Simulation summary

amorphous 53.8La₂O₃·46.2HfO₂
functional: r2SCAN+rVV10
remark: a learned potential made the glass
mass density ρm: 7.11 g/cc

rocksalt MgO
functional: r2SCAN0
remark: without LO-TO splitting
highest Γ-point phonon frequency: 414 cm-1
experiment: highest zone-centre phonon = 401 cm⁻¹ (rocksalt, powder, IR absorption)

Cs₂TcH₉ (space group No. 189)
functional: r²SCAN
n(Cs 5p) per atom summed over filled states: 6.0
occupied Cs 5p band centre relative to the VBM: -6.48 eV
n(Tc 4d) per atom summed over filled states: 6.2
occupied Tc 4d band centre relative to the VBM: -1.18 eV
n(H 1s) per atom summed over filled states: 1.2
occupied H 1s band centre relative to the VBM: -1.10 eV

Rb2YScTe4 (space group P2/m), Y vacancy
functional: r2SCAN+rVV10 with HSE06 band edges
remark: further charges may be stable
zero-phonon line for electron capture in charge state -2: 0.74 eV
lattice relaxation energy for electron capture by the -2 charge state: 0.33 eV
mean phonon energy ħω for electron capture at q = -2: 17 meV
lower limit of the Huang-Rhys parameter for electron capture at q = -2: 19.8
classical barrier for electron capture by multiphonon emission at a center of charge -2: 0.13 eV
PL band maximum ħω_max for radiative capture of a CBM electron in charge state -2: 0.41 eV

Sc₃BeC₂H₂F (space group No. 186)
functional: r²SCAN
mean atomic volume: 10.5 Å3/atom

wurtzite-stannite Cu₂HgGeS₄, under 4 GPa pressure
functional: r²SCAN
computed Eg: 0.53 eV
experiment: Cu2HgGeS4 (high-temperature orthorhombic, Pmn21) at ambient pressure: band gap = 1.6 eV

SnSi₇N₁₀ (space group No. 7)
functional: HSE06
computed Eg: 3.76 eV

Y₂Cr₂C₃ (space group No. 12)
functional: r²SCAN
remark: metallic, and in good metals electrons carry most of the heat
bulk/shear modulus ratio: 1.98
longitudinal sound velocity vL: 6.79 km s⁻¹
sound velocity vT (shear mode): 3.73 km s⁻¹
mean acoustic wave velocity: 4.16 km s⁻¹
Debye temperature: 520 K
κL,min: 1.4 W/(m K)

FeGaCl₆ (space group No. 8)
functional: r2SCAN+U+rVV10
electron DOS effective mass: 19 m_0
Nc at 300 K: 2e+21 cm⁻³
energy distance to the next-lowest conduction band with the same spin orientation: 0.00 eV
mh*: 7.2 m_0
hole density-of-states effective mass: 11 m_0
valence band effective density of states Nv at 300 K: 9.3e+20 cm⁻³

MgZn2TeO6 (space group C2/c), at 300 K
functional: r²SCAN
lattice thermal conductivity along the a axis within a single 100 nm grain: 4.2 W/(m K)
lattice contribution to the thermal conductivity along b within one grain of size 100 nm: 5.5 W/(m K)
c-axis lattice thermal conductivity of a single 100 nm grain: 7.0 W/(m K)

Zn₂Sn₂AsP₃ (space group No. 5), temperature: 600 K
functional: r²SCAN
a-axis lattice thermal conductivity: 12 W/(m K)
b-axis lattice thermal conductivity: 11 W/(m K)
lattice thermal conductivity along the c axis: 11 W/(m K)

BaSb₂ (space group No. 11)
functional: r2SCAN + spin-orbit coupling
remark: The undoped crystal's own electrons and holes change the coefficient by 10 μV/K or more up to 10²⁰ per cm³ at 300 K, up to 10²⁰ at 600 K and up to 10²⁰ at 900 K, and the second set's often at heavier doping and lower temperature too. Those values, of which some even have their sign reversed, hang on the overlap, and on giving electrons and holes the same relaxation time. r2SCAN can close a real gap
Seebeck coefficient along the most conductive principal axis at 300 K without doping: -66 μV K⁻¹
Seebeck coefficient along the most conductive principal axis at 600 K without doping: -74 μV K⁻¹
Seebeck coefficient along the most conductive principal axis at 900 K without doping: -69 μV K⁻¹
S (undoped, second-best conducting axis, 300 K): 47 μV K⁻¹
S (undoped, second-best conducting axis, 600 K): 62 μV K⁻¹
S (undoped, second-best conducting axis, 900 K): 47 μV K⁻¹

Y₄Ir₁₃Si₉ (space group No. 59)
functional: r²SCAN
Fermi-level density of states: 0.35 per eV per atom

Co₃Pt₄Ni₂, slab cut parallel to the (100) plane, slab thickness of about 8 Å, surface indexed in the ordered cell
functional: GGA-PBEsol
work function φ: 4.83 eV

Na₃Pb₂NbS₆ (space group No. 12)
functional: r²SCAN
n(Pb 6s) per atom summed over filled states: 1.9
occupied Pb 6s band centre relative to the VBM: -7.04 eV
n(Pb 6p) per atom summed over filled states: 1.6
n(Nb 4d) per atom summed over filled states: 3.7
n(S 3p) per atom summed over filled states: 4.8
occupied S 3p band centre relative to the VBM: -2.66 eV

Li2SrNpCl8 (space group P2/m)
functional: r2SCAN+rVV10
electron DOS effective mass: 8.7 m_0
Nc at 300 K: 6.4e+20 cm⁻³
energy distance to the next-lowest conduction band with the same spin orientation: 0.00 eV
ΔE from CBM to opposite-spin CBM: 0.54 eV
mh*: 12 m_0
hole density-of-states effective mass: 7.0 m_0

AlPSnS (space group No. 156)
functional: vdW-DF3-opt1
lowest zone-center optical phonon frequency (negative if imaginary): 68.50 cm-1

ScZr₂Ru₅Si₂ (space group No. 127)
functional: r²SCAN
main component Vzz of the EFG tensor at Sc: 0.17 ×10²¹ V/m²
quadrupole asymmetry parameter for scandium: 0.00
unsigned quadrupole coupling constant (QCC) of Sc: 0.901 MHz
highest-frequency Sc NQR line: 0.193 MHz
main component Vzz of the EFG tensor at Zr: -4.17 ×10²¹ V/m²
quadrupole asymmetry parameter for zirconium: 0.89

Ca₂NH (space group No. 227)
functional: r²SCAN
mean atomic volume: 15.9 Å3/atom
experiment: volume = 16.28 Å³/atom (293 K, diffraction)

Ga2SeS (space group R-3m), neutral S vacancy, 32-atom cell, from the pure elements
functional: r2SCAN+D3(BJ)
formation energy E_f: 3.71 eV

Cs2K5O2Br3 (space group I4/mmm)
functional: HSE06
computed Eg: 2.41 eV

Ti4Cr (space group I4/m), +1.5% biaxial strain in the (001) plane
functional: HSE06
computed Eg: 0.00 eV

La₃NiRh₂InSn₂ (space group No. 38)
functional: r²SCAN
remark: metallic, and in good metals electrons carry most of the heat
bulk/shear modulus ratio: 2.57
longitudinal sound velocity vL: 4.07 km s⁻¹
sound velocity vT (shear mode): 2.06 km s⁻¹
mean acoustic wave velocity: 2.31 km s⁻¹
Debye temperature: 243 K
κL,min: 0.57 W/(m K)

Ta2S3 (space group P21/m)
functional: r²SCAN
nearest-neighbour bond length d(Ta–S): 2.39 Å